| crystal | symmetry | method | result | measured |
|---|---|---|---|---|
| CsNaPtF$_6$ | P312, #149 | r²SCAN shifted to the HSE06 gap | static index of refraction (electronic only) 1.48; optical dielectric constant 2.19; refractive index at 589 nm 1.49; long-wavelength Δn 0.004; refractive-index anisotropy at 589 nm 0.004; ν$_d$ 53 | - |
| Mn2SnO4 | Pbam | r²SCAN+U shifted to the HSE06 gap | static index of refraction (electronic only) 2.00; optical dielectric constant 4.01; refractive index at 589 nm 2.05; long-wavelength Δn 0.024; refractive-index anisotropy at 589 nm 0.021; E$_{onset}$ (direct absorption, α = 1/μm) 3.31 eV | - |
| Ca$_3$Mg$_5$Si$_8$O$_{24}$ | P1, #1 | r²SCAN shifted to the HSE06 gap | static index of refraction (electronic only) 1.65; optical dielectric constant 2.72; refractive index at 589 nm 1.66; long-wavelength Δn 0.026; refractive-index anisotropy at 589 nm 0.027; ν$_d$ 76 | - |
| ScPaGeO6 | P-31c | r²SCAN shifted to the HSE06 gap | static index of refraction (electronic only) 2.03; optical dielectric constant 4.12; refractive index at 589 nm 2.07; long-wavelength Δn 0.022; refractive-index anisotropy at 589 nm 0.022; ν$_d$ 37 | - |
| β-copper(II) diphosphate | - | r²SCAN shifted to the HSE06 gap | static index of refraction (electronic only) 1.75; optical dielectric constant 3.08; refractive index at 589 nm 1.79; long-wavelength Δn 0.190; refractive-index anisotropy at 589 nm 0.219; ν$_d$ 31 | - |
| K$_2$FeCl$_2$F$_2$ | C2/m, #12 | r²SCAN+U shifted to the HSE06 gap | static index of refraction (electronic only) 1.60; optical dielectric constant 2.56; refractive index at 589 nm 1.62; long-wavelength Δn 0.052; refractive-index anisotropy at 589 nm 0.058; ν$_d$ 48 | - |
| half-Heusler LiMgBi | F-43m | r²SCAN shifted to the HSE06 gap + SOC | static index of refraction (electronic only) 3.28; optical dielectric constant 10.8; refractive index at 589 nm 3.93; E$_{onset}$ (direct absorption, α = 1/μm) 0.72 eV; calculated onset–gap separation (E$_{onset}$ − E$_{gap}$) 0.17 eV; E$_{onset}$ (direct absorption, α = 10/μm) 2.00 eV | - |
| LiNiF$_4$ | P2$_1$/c, #14 | r²SCAN+U shifted to the HSE06 gap | static index of refraction (electronic only) 1.73; optical dielectric constant 2.98; refractive index at 589 nm 1.80; long-wavelength Δn 0.100; refractive-index anisotropy at 589 nm 0.102; ν$_d$ 10 | - |
| NH4CdCl3 | Pnma | r²SCAN+rVV10 shifted to the HSE06 gap | static index of refraction (electronic only) 1.76; optical dielectric constant 3.11; refractive index at 589 nm 1.79; long-wavelength Δn 0.013; refractive-index anisotropy at 589 nm 0.014; ν$_d$ 40 | refractive index = 1.714 (powder, at 589 nm, middle principal value, grain immersion in white light) |
| Rb2TcBr5Cl | I4mm | r²SCAN+rVV10 shifted to the HSE06 gap | static index of refraction (electronic only) 2.03; optical dielectric constant 4.12; refractive index at 589 nm 2.17; long-wavelength Δn 0.054; refractive-index anisotropy at 589 nm 0.081; E$_{onset}$ (direct absorption, α = 1/μm) 2.93 eV | - |
| LaBiF$_6$ | Amm2, #38 | r²SCAN shifted to the HSE06 gap | static index of refraction (electronic only) 1.73; optical dielectric constant 2.99; refractive index at 589 nm 1.75; long-wavelength Δn 0.039; refractive-index anisotropy at 589 nm 0.040; ν$_d$ 52 | - |
| Cs$_2$PuS$_3$ | P2$_1$/m, #11 | r²SCAN+rVV10 shifted to the HSE06 gap | static index of refraction (electronic only) 2.28; optical dielectric constant 5.21; refractive index at 589 nm 2.57; long-wavelength Δn 0.271; refractive-index anisotropy at 589 nm 0.540; E$_{onset}$ (direct absorption, α = 1/μm) 1.65 eV | - |
| GdAlO3 | Pm-3m | r²SCAN shifted to the HSE06 gap | static index of refraction (electronic only) 2.04; optical dielectric constant 4.18; refractive index at 589 nm 2.08; ν$_d$ 38; E$_{onset}$ (direct absorption, α = 1/μm) 4.59 eV; calculated onset–gap separation (E$_{onset}$ − E$_{gap}$) 0.07 eV | - |
| LiLaHf$_2$N$_4$ | Cmcm, #63 | r²SCAN shifted to the HSE06 gap | static index of refraction (electronic only) 2.86; optical dielectric constant 8.17; refractive index at 589 nm 3.28; long-wavelength Δn 0.213; refractive-index anisotropy at 589 nm 0.810; E$_{onset}$ (direct absorption, α = 1/μm) 1.65 eV | - |
| K2BaNpTe4 | P2/m | r²SCAN+rVV10 shifted to the HSE06 gap | static index of refraction (electronic only) 2.50; optical dielectric constant 6.25; refractive index at 589 nm 2.62; long-wavelength Δn 0.302; refractive-index anisotropy at 589 nm 0.818; E$_{onset}$ (direct absorption, α = 1/μm) 1.41 eV | - |
| MnP$_2$S$_6$ | C2, #5 | r²SCAN+rVV10 shifted to the HSE06 gap | static index of refraction (electronic only) 3.14; optical dielectric constant 9.88; refractive index at 589 nm 3.06; long-wavelength Δn 0.542; refractive-index anisotropy at 589 nm 0.490; E$_{onset}$ (direct absorption, α = 1/μm) 1.31 eV | - |
| Ti$_3$O$_5$F | P-1, #2 | r²SCAN+U shifted to the HSE06 gap | static index of refraction (electronic only) 2.31; optical dielectric constant 5.35; refractive index at 589 nm 2.51; long-wavelength Δn 0.290; refractive-index anisotropy at 589 nm 0.569; E$_{onset}$ (direct absorption, α = 1/μm) 1.71 eV | - |
| NaTlHgF$_6$ | P4$_2$nm, #102 | r²SCAN shifted to the HSE06 gap | static index of refraction (electronic only) 1.59; optical dielectric constant 2.53; refractive index at 589 nm 1.61; long-wavelength Δn 0.030; refractive-index anisotropy at 589 nm 0.030; ν$_d$ 32 | - |
| Sn$_2$GeSe$_3$ | P3m1, #156 | r²SCAN shifted to the HSE06 gap + SOC | static index of refraction (electronic only) 6.08; optical dielectric constant 37.0; refractive index at 589 nm 5.35; long-wavelength Δn 0.031; refractive-index anisotropy at 589 nm 0.273; E$_{onset}$ (direct absorption, α = 1/μm) 0.24 eV | - |
| Fr4H3F | Pm-3m | r²SCAN+rVV10 shifted to the HSE06 gap | static index of refraction (electronic only) 1.78; optical dielectric constant 3.17; refractive index at 589 nm 1.85; E$_{onset}$ (direct absorption, α = 1/μm) 2.78 eV; calculated onset–gap separation (E$_{onset}$ − E$_{gap}$) 0.12 eV; E$_{onset}$ (direct absorption, α = 10/μm) 3.84 eV | - |
| Cs$_2$LiCmI$_6$ | Fm-3m, #225 | r²SCAN+rVV10 shifted to the HSE06 gap | static index of refraction (electronic only) 1.91; optical dielectric constant 3.65; refractive index at 589 nm 1.96; ν$_d$ 24; E$_{onset}$ (direct absorption, α = 1/μm) 4.10 eV; calculated onset–gap separation (E$_{onset}$ − E$_{gap}$) 0.12 eV | - |
| PbPuBr$_6$ | C2/m, #12 | r²SCAN+rVV10 shifted to the HSE06 gap | static index of refraction (electronic only) 2.15; optical dielectric constant 4.62; refractive index at 589 nm 2.17; long-wavelength Δn 0.238; refractive-index anisotropy at 589 nm 0.230; E$_{onset}$ (direct absorption, α = 1/μm) 1.56 eV | - |
| SeF | P1, #1 | r²SCAN+rVV10 shifted to the HSE06 gap | static index of refraction (electronic only) 2.16; optical dielectric constant 4.67; refractive index at 589 nm 2.45; long-wavelength Δn 0.469; refractive-index anisotropy at 589 nm 0.838; E$_{onset}$ (direct absorption, α = 1/μm) 2.26 eV | - |
| Ba2CeAg5S6 | C2/m, #12 | r²SCAN shifted to the HSE06 gap | static index of refraction (electronic only) 2.35; optical dielectric constant 5.51; refractive index at 589 nm 2.45; long-wavelength Δn 0.068; refractive-index anisotropy at 589 nm 0.077; E$_{onset}$ (direct absorption, α = 1/μm) 3.53 eV | - |
| BaCu$_2$SiS$_4$ | I222, #23 | r²SCAN shifted to the HSE06 gap | static index of refraction (electronic only) 2.32; optical dielectric constant 5.39; refractive index at 589 nm 2.45; long-wavelength Δn 0.051; refractive-index anisotropy at 589 nm 0.055; E$_{onset}$ (direct absorption, α = 1/μm) 2.94 eV | - |
| MnFe$_2$Cl$_8$ | C2/m, #12 | r²SCAN+U+rVV10 shifted to the HSE06 gap | static index of refraction (electronic only) 1.88; optical dielectric constant 3.54; refractive index at 589 nm 1.98; long-wavelength Δn 0.147; refractive-index anisotropy at 589 nm 0.195; ν$_d$ 9.3 | - |
| MnGa2Cl8 | C2/m | r²SCAN+U+rVV10 shifted to the HSE06 gap | static index of refraction (electronic only) 1.74; optical dielectric constant 3.04; refractive index at 589 nm 1.77; long-wavelength Δn 0.059; refractive-index anisotropy at 589 nm 0.063; ν$_d$ 41 | - |
| C11H10CuN4O5 | P-1 | r²SCAN+rVV10 shifted to the HSE06 gap | static index of refraction (electronic only) 1.77; optical dielectric constant 3.14; refractive index at 589 nm 1.81; long-wavelength Δn 0.443; refractive-index anisotropy at 589 nm 0.483; ν$_d$ 27 | - |
| C$_{22}$H$_{14}$BrN$_3$ | Cc, #9 | r²SCAN+rVV10 shifted to the HSE06 gap | static index of refraction (electronic only) 1.91; optical dielectric constant 3.63; refractive index at 589 nm 2.01; long-wavelength Δn 0.503; refractive-index anisotropy at 589 nm 0.654; ν$_d$ 8.6 | - |
| Zn$_3$BeS$_4$ | I-42m, #121 | r²SCAN shifted to the HSE06 gap | static index of refraction (electronic only) 2.28; optical dielectric constant 5.19; refractive index at 589 nm 2.35; long-wavelength Δn 0.006; refractive-index anisotropy at 589 nm 0.007; ν$_d$ 23 | - |
| Ti$_{19}$O$_{30}$ | P1, #1 | r²SCAN+U shifted to the HSE06 gap | static index of refraction (electronic only) 2.63; optical dielectric constant 6.91; refractive index at 589 nm 2.87; long-wavelength Δn 0.150; refractive-index anisotropy at 589 nm 0.359; E$_{onset}$ (direct absorption, α = 1/μm) 1.39 eV | - |
| C$_{16}$H$_8$F$_6$O$_2$ | P2$_1$/c, #14 | r²SCAN+rVV10 shifted to the HSE06 gap | static index of refraction (electronic only) 1.83; optical dielectric constant 3.35; refractive index at 589 nm 1.93; long-wavelength Δn 0.264; refractive-index anisotropy at 589 nm 0.333; ν$_d$ 9.0 | - |